V2Ga5 in P4/mbm by r2SCAN+rVV10 => mass density 7.00 g/cc, energy above the lowest-energy combination of other phases -88 meV per atom, crystal binding energy relative to isolated atoms 3.89 eV atom⁻¹, total density of states (TDOS) at E$_{F}$ 0.19 per eV per atom
cubic PbInLi$_{2}$ in Fm$\bar{3}$m by DFT-r2SCAN => magnetic moment per atom 0.00 μB per atom
EuSbS2F in P4/nmm by r2SCAN+rVV10 (remark: the magnetic order is undecided) => magnetic moment per atom 1.35 μB per atom
trigonal GeH in P$\bar{3}$m1, 2D slab, number of layers: 3 by r2SCAN+rVV10 => cleavage energy 0.19 J m-2
orthorhombic Fe$_{2}$SrO$_{3}$Cl$_{2}$ in Immm by r2SCAN linear response, Monte Carlo => linear-response Néel temperature T$_{N}$ 490 K
hexagonal MgAgO$_{2}$ in P6$_{3}$/mmc by DFT-r2SCAN => mass density 5.54 g/cc, crystal binding energy relative to isolated atoms 3.94 eV atom⁻¹, total density of states (TDOS) at E$_{F}$ 0.611 per eV per atom
hexagonal Zn$_{3}$YN$_{3}$ in P6$_{3}$/mmc by DFT-r2SCAN => electronic part of the relative permittivity at the r²SCAN level 7.70
rhombohedral InSe in R$\bar{3}$m by DFT-HSE06 => calculated E$_{gap}$ 1.11 eV [expt.: InSe (phase not stated): band gap 1.26 eV (direct)]
CsTlCd2Br6 in P1, no spin by DFT-r2SCAN => mass density 4.99 g/cc, crystal binding energy relative to isolated atoms 2.54 eV atom⁻¹
monoclinic TiZrN$_{2}$Cl$_{2}$ in P2/m, 2D slab, number of layers: 2 by PET-OMAD-S+D3(BJ) (machine-learned potential) => cleavage energy 0.46 J m-2
rhombohedral FeKO$_{2}$ in R$\bar{3}$m by a learned potential, on a structure that the potential relaxed and DFT didn't => volume after relaxation with a machine-learning interatomic potential instead of DFT 12.25 Å^3/atom, MLFF formation energy E$_{form}$ of the MLFF-optimised structure without DFT re-optimisation -1.713 eV atom⁻¹, ML-potential decomposition energy (negative if stable, structure relaxed by the potential and not by DFT) 103 meV per atom [expt.: FeKO2 (Pbca): volume 15.55 Å³/atom (diffraction), formation enthalpy -691 kJ/mol (298 K, thermochemical tables)]
sulvanite (VCu$_{3}$S$_{4}$) by DFT-r2SCAN => average volume per atom 19.4 Å^3/atom [expt.: volume 19.59 Å³/atom (diffraction)]